| formula | symmetry | case | experimental value | theory | remark | highest-frequency Γ mode without LO–TO splitting [cm⁻¹] |
|---|---|---|---|---|---|---|
| Sr3Cr2O8 | P1, triclinic | - | - | r²SCAN+U | without LO-TO splitting | 874 |
| RhS2Br12 | R-3m, rhombohedral | - | - | r²SCAN+rVV10 | has imaginary modes; without LO-TO splitting | 310 |
| SnGe | C2/m | at 4 GPa | - | DFT-PBEsol | without LO-TO splitting | 285 |
| LaZrBiO6 | P312, trigonal | in the LaZrSbO6 lattice | - | DFT-PBEsol | without LO-TO splitting | 648 |
| SnGeSe2 | Pmc21, orthorhombic | - | - | r²SCAN+rVV10 | without LO-TO splitting | 222 |
| CaLa2AlO | P4/mmm | - | - | hybrid DFT (HSE06) | without LO-TO splitting | 327 |
| Ba2Lu2O5 | Ima2 | - | - | DFT (r2SCAN) | without LO-TO splitting | 654 |
| Pb3Hg3SeTe5 | Cm, monoclinic | - | - | MACE-MPA-0 (machine-learned potential) | without LO-TO splitting | 134 |
| KVP2S7 | C2, monoclinic | - | - | DFT (r2SCAN) | without LO-TO splitting | 596 |
| Cu5Ge | R32, rhombohedral | biaxial ε∥ = +0.8%, (0001) plane | - | hybrid DFT (HSE06) | without LO-TO splitting | 226 |
| ReRhCoSi | F-43m, cubic | in the MnRhCoSi lattice | - | DFT (r2SCAN) | without LO-TO splitting | 288 |
| PdAuAg | I4mm, tetragonal | - | - | SevenNet-l3i5 (machine-learned potential) | without LO-TO splitting | 154 |
| K3TaS4 | I-43m, cubic | - | - | PET-OMat-S (machine-learned potential) | without LO-TO splitting | 410 |
| SiC (silicon carbide) | Imm2, orthorhombic | biaxial ε∥ = +1.5%, (001) plane | unstrained SiC (3-layer polytype, F-43m): highest zone-centre phonon 795 cm⁻¹ (Raman) | DFT (r2SCAN) | without LO-TO splitting | 845 |
| Ba2NdSbO6 | Fm-3m, cubic | - | - | DFT (r2SCAN) | has imaginary modes; without LO-TO splitting | 764 |
| CsAuF6 (cesium hexafluoroaurate) | R-3m, rhombohedral | - | CsAuF6 (R-3): highest zone-centre phonon 640 cm⁻¹ (powder, infrared absorption) | DFT (LDA) | without LO-TO splitting | 631 |